{"compound": "Cu₂ZnSnSe₃S", "space_group": "No. 1", "method": "r²SCAN", "atomic volume [Å³ per atom]": 22.2}
{"compound": "TiP2S6", "space_group": "P42/m", "experimental value": "TiP2S6 (Fdd2): volume 24.13 Å³/atom (diffraction)", "method": "r²SCAN", "atomic volume [Å³ per atom]": 23.4}
{"compound": "Rh4Cu15Au", "space_group": "P4/mmm", "method": "r²SCAN", "atomic volume [Å³ per atom]": 12.3}
{"compound": "TlSbO₂", "space_group": "No. 15", "method": "r2SCAN+rVV10", "atomic volume [Å³ per atom]": 19.9}